Calculated properties

Within r2SCAN meta-GGA, monoclinic VCrMnS4 in #8 is found to have a states at the Fermi level per eV per atom of its element (Mn 3d) of 0.097, a states at the Fermi level per eV per atom of its element (Cr 3d) of 0.037, a states at the Fermi level per eV per atom of its element (V 3d) of 0.22 and a states at the Fermi level per eV per atom of its element (S 3p) of 0.046.

Within HSE06 + SOC, electrons in the conduction band of tetragonal Ba3SiS5 in #140 is found to have a highest power factor over relaxation time (with a coefficient of at least 100 microvolt per K, 300 K) of 5.9 ×10¹⁰ W/(m K² s).

Within HSE06 hybrid DFT, rhombohedral AgAsSe2 in #166 is found to have a volume of 21.5 Å³ per atom. Experimentally, AgAsSe2 (R-3m) has a volume of 22.54 Å³/atom (diffraction).

Within RPBE, the (001) surface of Cr2AuB2 in I-4m2 (slab: large) is found to have an adsorption energy of CO by RPBE of -0.36 eV.

amorphous Si52La25Mg23 oxide was studied in r²SCAN+rVV10 (remark: a learned potential made the glass), where its Cahill-Pohl minimum thermal conductivity at 300 K equals 0.98 W/(m K), its Cahill-Pohl minimum thermal conductivity at high temperature equals 1.1 W/(m K), its longitudinal speed of sound equals 5.43 km/s and its transverse speed of sound equals 2.95 km/s.

Within r²SCAN+rVV10, a-Al-Hf-Si-O-N (cation ratio Al:Hf:Si = 60:28:12, N/(N+O) = 0.3) (remark: a learned potential made the glass) is found to have a Cahill-Pohl minimum thermal conductivity at 300 K of 1.2 W/(m K), a Cahill-Pohl minimum thermal conductivity at high temperature of 1.4 W/(m K), a longitudinal speed of sound of 6.37 km/s and a transverse speed of sound of 3.45 km/s.

LiPuOTe in P4/nmm was studied in r2SCAN meta-GGA, where its mean electron mass equals 3.80 electron masses.

monoclinic RhLuLa2O6 in #14 was studied in r2SCAN meta-GGA, where its mean Bader basin volume (La) equals 18.1 Å³, its mean Bader basin volume (Lu) equals 11.1 Å³, its mean Bader basin volume (Rh) equals 11.8 Å³ and its mean Bader basin volume (O) equals 12.6 Å³.

Within r2SCAN meta-GGA, hexagonal PdZrMg in #189 is found to have a states at the Fermi level per eV per atom of its element (Zr 4d) of 1.38 and a states at the Fermi level per eV per atom of its element (Pd 4d) of 0.17.

cubic ZnCu4Sc in #216 was studied in r2SCAN meta-GGA, where its absorption of a small sphere in water (400 to 700 nm) equals 17 μm²/μm³ and its absorption of a small sphere in water (700 to 1350 nm) equals 3.8 μm²/μm³.

perovskite SrGeO3 was studied in r²SCAN + SOC, where its valence split off energy equals 0.019 eV, its valence spin splitting equals 0.00 meV, its valence spin splitting coefficient α equals 0.00 eV Å, its conduction spin splitting equals 0.00 meV and its conduction spin splitting coefficient α equals 0.00 eV Å.

Within r²SCAN+rVV10, Fm-3m Na2Te(111) on P63mc MgTe(10-10) is found to have a work of separation of 0.364 J/m², a shortest distance across of 2.94 Å and an interface dipole of -1.92 eV.

monoclinic Al3BN4 in #8 was studied in r2SCAN meta-GGA, where its bulk modulus equals 230 GPa.

Within r2SCAN meta-GGA, orthorhombic CrLaS3 in #62 (temperature: 600 K) is found to have a lattice thermal conductivity (a) of 1.7 W/(m K), a lattice thermal conductivity (b) of 3.8 W/(m K) and a lattice thermal conductivity (c) of 1.9 W/(m K).

Within r2SCAN meta-GGA, tetragonal Ir2La4Ge in #122 is found to have an interband ε2 (3 eV) of 14 and an interband ε2 (5 eV) of 8.1.

Within r²SCAN with HSE06 band edges, TaN on In2AsP(001) (remark: this method failed a lab check: a barrier's change between two contacts on one III–V crystal; this method failed a lab check: a barrier's change between two nitrides or other such compounds on Si or Ge) is found to have an electron barrier of 0.06 eV and a hole barrier of 0.69 eV.